First-principles data

Within r²SCAN+rVV10 shifted to the HSE06 gap, C12H8F6O3 (P-1, No. 2) is found to have a lowest photon energy with direct absorption coefficient α_dir ≥ 1 μm⁻¹ of 4.20 eV, a calculated optical absorption onset relative to Eg of 0.00 eV, a lowest photon energy with direct absorption coefficient α_dir ≥ 10 μm⁻¹ of 4.21 eV, a direct optical absorption coefficient α at λ = 589 nm of 0.00 per μm and an ideal solar cell efficiency η (thickness L = 0.5 μm, direct absorption) of 0.0 %.

The 193Ir Mössbauer spectrum of Sr2MgIrGa2 (Ibam) was studied in r2SCAN, where its δIS (Ir, rel. to Ir metal) equals -0.05 mm/s.

Within r2SCAN, In5Co2Mg (P4_2/m, No. 84) is found to have a maximum ρλ over the transport axes of 82.4 ×10⁻¹⁶ Ω m² and a current spin polarisation P of 100 %.

Within r2SCAN, silver orthogermanate (P4_2/n, No. 86) is found to have an atomic volume of 15.2 A^3/atom. In the lab, Ag4GeO4 (P-1) shows a volume of 14.52 Å³/atom (diffraction).

an AgLaOS(001)/Ba5Ta4O15(0001) heterostructure was studied in r²SCAN+rVV10 with HSE06 band edges, where its barrier height for holes going from AgLaOS to Ba5Ta4O15 equals 2.00 eV and its barrier height for electrons going from Ba5Ta4O15 to AgLaOS equals 0.05 eV.

Holes in SbO5As (C2/c, No. 15) was studied in HSE06 + SOC, where its absolute Seebeck coefficient S(T = 300 K) at doping level N = 1e+18 cm⁻³ equals 731 μV/K, its absolute Seebeck coefficient S(T = 300 K) at doping level N = 1e+19 cm⁻³ equals 533 μV/K, its absolute Seebeck coefficient S(T = 300 K) at doping level N = 1e+20 cm⁻³ equals 338 μV/K and its absolute Seebeck coefficient S(T = 300 K) at doping level N = 1e+21 cm⁻³ equals 154 μV/K.

Within r2SCAN, Hf3Sc2N4 (0001) (P-3m1, No. 164) (terminated by Hf over N) is found to have a surface energy γ of 2.51 J/m².

LaOCl on WSi2N4 was studied in HSE06 with r²SCAN's spin-orbit shift, where its calculated Eg(WSi2N4) equals 2.73 eV and its calculated Eg(LaOCl) equals 5.90 eV.

warwickite-type MgGaO4B was studied in r2SCAN, where its band center of the strongest IR absorption equals 1147 cm^-1, its IIR of the strongest band equals 1248 km/mol, its total integrated IR intensity equals 5168 km/mol and its highest LO frequency of the IR-active modes equals 1499 cm^-1.

Within r2SCAN, Au2Cu2Pd3 (C2/m, No. 12) (remark: metallic, and in good metals electrons carry most of the heat) is found to have a K/G of 3.90, a longitudinal speed of sound of 4.10 km s⁻¹, a speed of sound (transverse waves) of 1.79 km s⁻¹, a mean sound speed of 2.02 km s⁻¹, a Debye temperature θD of 246 K and a minimum lattice thermal conductivity of 0.71 W/(m·K).

TaHfSe4 (C2/m, No. 12) was studied in r²SCAN+rVV10, where its imaginary part of the interband dielectric function at 0.5 eV equals 1.6, its imaginary part of the interband dielectric function at 0.75 eV equals 1.9, its imaginary part of the interband dielectric function at 1 eV equals 3.2, its imaginary part of the interband dielectric function at 1.25 eV equals 5.9, its imaginary part of the interband dielectric function at 1.5 eV equals 9.4 and its imaginary part of the interband dielectric function at 2 eV equals 11.

Within PBEsol, zinc oxide (I4/m, No. 87) is found to have an atomic volume of 14.1 A^3/atom. In experiments on ZnO (P63mc), the volume is 11.90 Å³/atom (293 K, diffraction).

Within r2SCAN, amorphous SiO2/HfO2 with a dipole layer of W oxide (remark: a learned potential made the glass) is found to have an excess energy per cation over the crystalline oxide of 0.203 eV.

CuAl2-type NiTa2 was studied in PBEsol + SOC, where its bulk resistivity at room temperature equals 53.0 micro-ohm cm.

Mn substituting for Pd in A15 V3Pd (Pm-3n) (1 in 8) was studied in HSE06, where its substitution energy E_sub equals 1.08 eV.

Within r²SCAN shifted to the HSE06 gap, Nb9O21(PO4) (C2) is found to have a lowest photon energy with direct absorption coefficient α_dir ≥ 1 μm⁻¹ of 4.28 eV, a calculated optical absorption onset relative to Eg of 0.57 eV, a lowest photon energy with direct absorption coefficient α_dir ≥ 10 μm⁻¹ of 4.64 eV, a direct optical absorption coefficient α at λ = 589 nm of 0.00 per μm and an ideal solar cell efficiency η (thickness L = 0.5 μm, direct absorption) of 0.0 %.